First-principles data

* YCrOSe2 (C2/m, no. 12): r²SCAN formation energy relative to the convex hull 36 meV/atom, cohesive energy per atom 5.19 eV atom⁻¹, D(EF) 0.04 per eV per atom, band-structure Sommerfeld coefficient γ_band 0.45 mJ/(mol K²), density 5.94 g/cm^3
* Mg-Cu-Zn compound Mg4Cu2Zn (R-3m, no. 166): r²SCAN formation energy relative to the convex hull 101 meV/atom, cohesive energy per atom 2.33 eV atom⁻¹, D(EF) 0.28 per eV per atom, band-structure Sommerfeld coefficient γ_band 4.62 mJ/(mol K²), density 3.92 g/cm^3
* Y-Rh-Pt-Ga compound Y2Rh3PtGa4 (P-4m2, no. 115): r²SCAN formation energy relative to the convex hull 39 meV/atom, cohesive energy per atom 5.07 eV atom⁻¹, D(EF) 0.45 per eV per atom, band-structure Sommerfeld coefficient γ_band 10.5 mJ/(mol K²), density 8.96 g/cm^3, spin-orbit-corrected formation energy per atom -0.904 eV atom⁻¹
* ScRh3In2 (P-3m1): r²SCAN formation energy relative to the convex hull 5 meV/atom, cohesive energy per atom 4.98 eV atom⁻¹, D(EF) 0.34 per eV per atom, band-structure Sommerfeld coefficient γ_band 4.80 mJ/(mol K²), density 9.86 g/cm^3
* Ca-Mg-In compound CaMgIn2 (P4/mmm, no. 123): r²SCAN formation energy relative to the convex hull 60 meV/atom, cohesive energy per atom 2.53 eV atom⁻¹, D(EF) 0.31 per eV per atom, band-structure Sommerfeld coefficient γ_band 2.92 mJ/(mol K²), density 4.85 g/cm^3
* ordered SrMg0.5Zn1.5Pt2 (P-4m2, no. 115): r²SCAN formation energy relative to the convex hull 16 meV/atom, cohesive energy per atom 4.03 eV atom⁻¹, D(EF) 0.34 per eV per atom, band-structure Sommerfeld coefficient γ_band 4.00 mJ/(mol K²), density 9.88 g/cm^3, spin-orbit-corrected formation energy per atom -0.746 eV atom⁻¹
* HfNiP (hafnium nickel phosphide) (P-6m2, no. 187): r²SCAN formation energy relative to the convex hull 0.0 meV/atom, cohesive energy per atom 5.96 eV atom⁻¹, D(EF) 0.54 per eV per atom, band-structure Sommerfeld coefficient γ_band 3.84 mJ/(mol K²), density 10.36 g/cm^3, spin-orbit-corrected formation energy per atom -1.157 eV atom⁻¹
* ordered CaIrGa1.5Al0.5 (Cm, no. 8): r²SCAN formation energy relative to the convex hull 84 meV/atom, cohesive energy per atom 4.51 eV atom⁻¹, D(EF) 0.47 per eV per atom, band-structure Sommerfeld coefficient γ_band 4.48 mJ/(mol K²), density 7.46 g/cm^3, spin-orbit-corrected formation energy per atom -0.681 eV atom⁻¹
* La-Rh-Ag compound La2RhAg (R-3m, no. 166): r²SCAN formation energy relative to the convex hull 63 meV/atom, cohesive energy per atom 4.54 eV atom⁻¹, D(EF) 0.38 per eV per atom, band-structure Sommerfeld coefficient γ_band 3.60 mJ/(mol K²), density 7.10 g/cm^3
* Y2Pd3PtSi4 (P-4m2): r²SCAN formation energy relative to the convex hull 61 meV/atom, cohesive energy per atom 5.46 eV atom⁻¹, D(EF) 0.42 per eV per atom, band-structure Sommerfeld coefficient γ_band 10.0 mJ/(mol K²), density 7.83 g/cm^3, spin-orbit-corrected formation energy per atom -0.967 eV atom⁻¹
* ThCoSi3 (I4mm): r²SCAN formation energy relative to the convex hull 0.0 meV/atom, cohesive energy per atom 5.57 eV atom⁻¹, D(EF) 0.31 per eV per atom, band-structure Sommerfeld coefficient γ_band 3.60 mJ/(mol K²), density 7.63 g/cm^3, spin-orbit-corrected formation energy per atom -0.634 eV atom⁻¹
* Ba-Ca-Zn compound BaCa2Zn4 (Immm, no. 71): r²SCAN formation energy relative to the convex hull 60 meV/atom, cohesive energy per atom 1.94 eV atom⁻¹, D(EF) 0.71 per eV per atom, band-structure Sommerfeld coefficient γ_band 11.76 mJ/(mol K²), density 4.17 g/cm^3
* Ac3Os2O10 (actinium osmium oxide) (C2/m, no. 12): r²SCAN formation energy relative to the convex hull 0.0 meV/atom, cohesive energy per atom 6.23 eV atom⁻¹, D(EF) 0.28 per eV per atom, band-structure Sommerfeld coefficient γ_band 9.9 mJ/(mol K²), density 9.63 g/cm^3, spin-orbit-corrected formation energy per atom -2.550 eV atom⁻¹
* ZnAm6Si2S14 (P3, no. 143): r²SCAN formation energy relative to the convex hull 15 meV/atom, cohesive energy per atom 4.44 eV atom⁻¹, D(EF) 0.43 per eV per atom, band-structure Sommerfeld coefficient γ_band 23.2 mJ/(mol K²), density 6.74 g/cm^3, spin-orbit-corrected formation energy per atom -1.614 eV atom⁻¹
* YTiPt6 (P4/mmm): r²SCAN formation energy relative to the convex hull 0.0 meV/atom, cohesive energy per atom 6.36 eV atom⁻¹, D(EF) 0.42 per eV per atom, band-structure Sommerfeld coefficient γ_band 7.84 mJ/(mol K²), density 16.85 g/cm^3, spin-orbit-corrected formation energy per atom -0.969 eV atom⁻¹
* La5Pt5Au2 (C2/m): r²SCAN formation energy relative to the convex hull 46 meV/atom, cohesive energy per atom 5.69 eV atom⁻¹, D(EF) 0.56 per eV per atom, band-structure Sommerfeld coefficient γ_band 16.0 mJ/(mol K²), density 11.59 g/cm^3, spin-orbit-corrected formation energy per atom -1.080 eV atom⁻¹
* Nb-Ag-Au compound NbAgAu (P4/nmm, no. 129): r²SCAN formation energy relative to the convex hull 22 meV/atom, cohesive energy per atom 4.35 eV atom⁻¹, D(EF) 0.36 per eV per atom, band-structure Sommerfeld coefficient γ_band 2.55 mJ/(mol K²), density 12.58 g/cm^3, spin-orbit-corrected formation energy per atom -0.124 eV atom⁻¹
* Ca2LaAu3 (Cmmm): r²SCAN formation energy relative to the convex hull 36 meV/atom, cohesive energy per atom 3.90 eV atom⁻¹, D(EF) 0.59 per eV per atom, band-structure Sommerfeld coefficient γ_band 8.40 mJ/(mol K²), density 9.10 g/cm^3, spin-orbit-corrected formation energy per atom -0.847 eV atom⁻¹
* Tb3Ni13B2 (terbium nickel boride) (P6/mmm, no. 191): r²SCAN formation energy relative to the convex hull 3 meV/atom, D(EF) 0.52 per eV per atom, band-structure Sommerfeld coefficient γ_band 22.0 mJ/(mol K²), density 9.30 g/cm^3, total moment (4f moments not included) 0.00 μB per formula unit
* Ni7AsP2 (I4/mmm, no. 139): r²SCAN formation energy relative to the convex hull 34 meV/atom, cohesive energy per atom 4.60 eV atom⁻¹, D(EF) 0.72 per eV per atom, band-structure Sommerfeld coefficient γ_band 17.0 mJ/(mol K²), density 7.92 g/cm^3
* RbCuCl3 (rubidium copper chloride) (P63/mmc, no. 194): r²SCAN+rVV10 formation energy relative to the convex hull 45 meV/atom, cohesive energy per atom 3.19 eV atom⁻¹, D(EF) 0.54 per eV per atom, band-structure Sommerfeld coefficient γ_band 6.40 mJ/(mol K²), density 3.58 g/cm^3
* Sm-Zn-Ga compound SmZnGa (P63/mmc, no. 194): r²SCAN formation energy relative to the convex hull 23 meV/atom, D(EF) 0.39 per eV per atom, band-structure Sommerfeld coefficient γ_band 2.79 mJ/(mol K²), density 7.49 g/cm^3
* Hf-Pd-Zn-Sn compound HfPd4Zn2Sn (P4/mmm, no. 123): r²SCAN formation energy relative to the convex hull 122 meV/atom, cohesive energy per atom 4.18 eV atom⁻¹, D(EF) 0.46 per eV per atom, band-structure Sommerfeld coefficient γ_band 8.64 mJ/(mol K²), density 11.07 g/cm^3, spin-orbit-corrected formation energy per atom -0.556 eV atom⁻¹
* HfPt2Zn (I4/mmm): r²SCAN formation energy relative to the convex hull 21 meV/atom, cohesive energy per atom 5.77 eV atom⁻¹, D(EF) 0.09 per eV per atom, band-structure Sommerfeld coefficient γ_band 0.80 mJ/(mol K²), density 16.57 g/cm^3, spin-orbit-corrected formation energy per atom -0.957 eV atom⁻¹
* Sr3YZn4 (P4/mmm): r²SCAN formation energy relative to the convex hull 69 meV/atom, cohesive energy per atom 2.14 eV atom⁻¹, D(EF) 0.64 per eV per atom, band-structure Sommerfeld coefficient γ_band 12.16 mJ/(mol K²), density 4.66 g/cm^3
* Mg-Zr-Rh-Ir compound MgZrRhIr (F-43m, no. 216): r²SCAN formation energy relative to the convex hull 0.0 meV/atom, cohesive energy per atom 5.85 eV atom⁻¹, D(EF) 0.17 per eV per atom, band-structure Sommerfeld coefficient γ_band 1.56 mJ/(mol K²), density 10.52 g/cm^3, spin-orbit-corrected formation energy per atom -0.843 eV atom⁻¹
* Sr2AlZrO6 (strontium aluminum zirconium oxide) (Fm-3m, no. 225): r²SCAN formation energy relative to the convex hull 71 meV/atom, cohesive energy per atom 6.19 eV atom⁻¹, D(EF) 0.29 per eV per atom, band-structure Sommerfeld coefficient γ_band 6.9 mJ/(mol K²), density 5.18 g/cm^3
* KAgScTe3 (potassium silver scandium telluride) (P21/m, no. 11): r²SCAN+rVV10 formation energy relative to the convex hull 38 meV/atom, cohesive energy per atom 3.61 eV atom⁻¹, D(EF) 0.30 per eV per atom, band-structure Sommerfeld coefficient γ_band 4.20 mJ/(mol K²), density 5.16 g/cm^3, spin-orbit-corrected formation energy per atom -0.973 eV atom⁻¹
* Ba-Ag-Au compound Ba5Ag2Au5 (C2/m, no. 12): r²SCAN formation energy relative to the convex hull 40 meV/atom, cohesive energy per atom 3.40 eV atom⁻¹, D(EF) 0.47 per eV per atom, band-structure Sommerfeld coefficient γ_band 13.3 mJ/(mol K²), density 8.33 g/cm^3, spin-orbit-corrected formation energy per atom -0.636 eV atom⁻¹
* Sc5Ru6Sb (scandium ruthenium antimonide) (Immm, no. 71): r²SCAN formation energy relative to the convex hull 0.0 meV/atom, cohesive energy per atom 5.63 eV atom⁻¹, D(EF) 0.47 per eV per atom, band-structure Sommerfeld coefficient γ_band 13.3 mJ/(mol K²), density 8.13 g/cm^3, spin-orbit-corrected formation energy per atom -0.592 eV atom⁻¹
* RbOs2O6 (Fd-3m): r²SCAN formation energy relative to the convex hull 0.0 meV/atom, cohesive energy per atom 5.12 eV atom⁻¹, D(EF) 0.25 per eV per atom, band-structure Sommerfeld coefficient γ_band 5.40 mJ/(mol K²), density 7.22 g/cm^3, spin-orbit-corrected formation energy per atom -1.347 eV atom⁻¹; vs experimental value: Sommerfeld coefficient 44.73 mJ/(mol K²) (below 10 K, by heat-relaxation calorimetry, on 21 small single crystals)
* Y2Pd3P (yttrium palladium phosphide) (Fmmm, no. 69): r²SCAN formation energy relative to the convex hull 183 meV/atom, cohesive energy per atom 5.02 eV atom⁻¹, D(EF) 0.28 per eV per atom, band-structure Sommerfeld coefficient γ_band 3.96 mJ/(mol K²), density 7.45 g/cm^3